## Li₄Ti₂O₅ (space group Cmmm), (010)-oriented surface
r2SCAN results
surface formation energy: 0.81 J/m²

## SrZrO3 (space group R-3c)
PBEsol results
enthalpy of formation: -3.41 eV/atom
measured: SrZrO3 (orthorhombic perovskite, Pnma): formation enthalpy = -1768 kJ/mol, or -3.664 eV/atom (powder, 298.15 K, emf third-law analysis combined with binary oxide data)

## Cs₃As (space group P6₃cm)
r2SCAN+rVV10 results
pressure derivative of the band gap: 218 meV/GPa
theoretical band gap volume deformation potential: -2.45 eV
theoretical direct band gap deformation potential ∂E_g,dir/∂ln V: -2.30 eV
B: 11.2 GPa

## UIrSn (space group P6̄2m)
r2SCAN results
net magnetization: 0.00 Bohr magnetons per atom

## Ge₃P₄ (space group P4̄3m)
HSE06 results
net magnetization: 0.00 Bohr magnetons per atom

## C₂₀H₂₀Br₄I₂N₄ (space group P1̄)
r2SCAN+rVV10 results
iodine 5p occupation number per atom: 4.8
occupied I 5p band center relative to the valence band maximum: -2.15 eV
bromine 4p occupation number per atom: 5.0
occupied Br 4p band center relative to the valence band maximum: -3.21 eV

## zinc-blende ZnS (space group F-43m), Sb on S's site
DD-RSH-CAM results
(2+/1+) CTL above the VBM: 0.56 eV
(2+/1+) CTL below the CBM: 3.52 eV
(1+/0) CTL above the VBM: 1.22 eV
(1+/0) CTL below the CBM: 2.87 eV

## Zr2MoAl (space group P4/mmm)
r2SCAN results
V_zz(Zr): 2.90 ×10²¹ V/m²
asymmetry parameter η of the Zr EFG tensor: 0.00
abs(C_Q) for Zr: 12.3 MHz
highest NQR transition frequency for Zr: 3.70 MHz
V_zz(Mo): 5.01 ×10²¹ V/m²
asymmetry parameter η of the Mo EFG tensor: 0.00

## FeSi₆₄ (space group P4̄3m)
r2SCAN results
elastic stiffness constant C11: 167 GPa
elastic stiffness constant C12: 62.7 GPa
elastic stiffness constant C44: 79.4 GPa

## Ru(0001) on Al2O3(01−12) (corundum structure)
r2SCAN+rVV10 results
interfacial separation: 2.06 Å

## Mg₂CdZnS₄ (space group P3m1)
r2SCAN results
enthalpy of formation: -1.26 eV/atom

## Pd₂AgCu₃ (space group P4/mmm), (101)-oriented surface, slab thickness = 8.5 Å
r2SCAN+rVV10+SOC results
D(E) averaged from about 0.2 eV below to about 0.2 eV above E_F: 0.316 states/eV per atom

## Zr₃Ti₂Ir₃ (space group P6₃/mcm)
r2SCAN results
net magnetization: 0.00 Bohr magnetons per atom

## Hf₃GeO₈ (space group Pmmm)
PET-OMat-S (machine-learned potential) results
volume per atom: 12.1 Å3/atom

## Cr(Se₂O₅)(HSeO₃) (space group P2₁/c)
r2SCAN+U results
chromium 3d occupation number per atom: 4.0
occupied Cr 3d band center relative to the valence band maximum: -1.91 eV
hydrogen 1s occupation number per atom: 0.3
occupied H 1s band center relative to the valence band maximum: -7.13 eV
selenium 4p occupation number per atom: 2.1
occupied Se 4p band center relative to the valence band maximum: -5.22 eV

## β-Ge₃N₄ (space group P6₃/m), Sb substitutional on Ge (Sb_{Ge}), equilibrated with the crystal's decomposition phases
r2SCAN with HSE06 band edges results
ΔE_f(q = +1) with the Fermi energy at the VBM: 0.68 eV
ΔE_f(q = -1) with the Fermi energy at the VBM: 6.63 eV

## HfNi₁₅Si₄ (space group P4/mmm)
r2SCAN results
N(E_F) including spin-orbit coupling: 0.46 per eV per atom
cohesive energy with SOC: 5.09 eV/atom

## MgSn₂O₅ (space group Cmcm), F substitutional on O (F_{O}), at (0, 0.05, 0.12), Wyckoff 8f, defect E_form minimized over allowed chemical potentials
r2SCAN with HSE06 band edges results
ΔE_f(q = +1) with the Fermi energy at the VBM: -2.45 eV
ΔE_f(q = 0) with the Fermi energy at the VBM: 1.10 eV

## CoFeCrO4 (space group Imma)
r2SCAN+U results
pressure derivative of the band gap: 0.0 meV/GPa
theoretical band gap volume deformation potential: 0.00 eV
theoretical direct band gap deformation potential ∂E_g,dir/∂ln V: -0.65 eV
volume scaling exponent of the magnetic moment: 0.22
B: 200 GPa

## Pd₂PtCuHg₂ (space group P3m1)
r2SCAN results
mass density: 14.89 g/cm3
decomposition energy ΔE_d (compound minus competing phases): 93 meV per atom
cohesive energy E_c: 3.24 eV/atom
density of states at the Fermi level: 0.39 per eV per atom

## two-layer CoBr₂
r2SCAN+rVV10 results
interlayer separation energy: 0.214 J/m²
interlayer sliding stiffness: 10.3 GPa/nm
vertical gap between the layers' outermost atomic centres: 3.25 Å

## antiperovskite Mg₃AsN (space group Pm3̄m), free carriers (electrons)
HSE06 + SOC results
S at carrier concentration 1e+18 cm⁻³ and T = 600 K: -589 μV K⁻¹
S at carrier concentration 1e+19 cm⁻³ and T = 600 K: -392 μV K⁻¹
S at carrier concentration 1e+20 cm⁻³ and T = 600 K: -204 μV K⁻¹
S at carrier concentration 1e+21 cm⁻³ and T = 600 K: -67 μV K⁻¹

## Cs₃La(N₃)₆ (space group P1̄)
r2SCAN results
ΔE_hull: 90 meV per atom
cohesive energy E_c: 4.35 eV/atom
mass density: 3.29 g/cm3

## SnH₄ (space group C2/c)
r2SCAN+rVV10 results
enthalpy of formation: 0.26 eV/atom

## V₂Ru₅Rh (space group I4/mmm), recoil-free γ-ray resonance absorption by ruthenium-99
r2SCAN results
⟨δ⟩ relative to Ru metal: 0.09 mm/s

## SrCuAlN (space group P4/nmm)
PBEsol results
remark: doubtful
D(E) averaged from about 0.4 eV below to about 0.4 eV above E_F: 0.296 states/eV per atom

## HgCd₄SSe₄ (space group R3m)
PBEsol results
theoretical E_gap: 0.00 eV

## C₂H₇BaO₈P (space group P2₁/c)
r2SCAN + SOC results
energy separation of the spin-split valence bands: 0.00 meV
k-linear spin-splitting coefficient of the valence band: 0.00 eV Å
SOC-induced conduction-band spin splitting: 0.00 meV
conduction-band spin-splitting coefficient α: 0.00 eV Å

## Ba₂SrSeO₆ (space group Fm3̄m), Li substitutional on Sr (Li_{Sr})
DD-RSH-CAM results
(1+/0) CTL above the VBM: 1.56 eV
(1+/0) CTL below the CBM: 4.69 eV
(0/1-) CTL above the VBM: 1.88 eV
(0/1-) CTL below the CBM: 4.37 eV

## CsLiAmO₃ (space group Cmcm)
r2SCAN results
cesium 5p occupation number per atom: 5.9
centre of gravity of the occupied Cs 5p states with respect to the Fermi energy: -8.95 eV
americium 6d occupation number per atom: 1.4
centre of gravity of the occupied Am 6d states with respect to the Fermi energy: -4.03 eV
americium 5f occupation number per atom: 6.0
centre of gravity of the occupied Am 5f states with respect to the Fermi energy: -1.55 eV

## Ca₂Cu₂PAs (space group P6̄m2)
PET-OMAD-S (machine-learned potential) results
softest optical mode frequency at q = 0 (negative if unstable): 90.29 1/cm

## L12 FePd3 (space group Pm-3m), at 300 K
r2SCAN results
size of cubic forces relative to harmonic forces in per cent for classical thermal motion: 18
percent of heat-carrying phonon scattering due to four-phonon processes: 9
100 × κ_C/(κ_P + κ_C): 5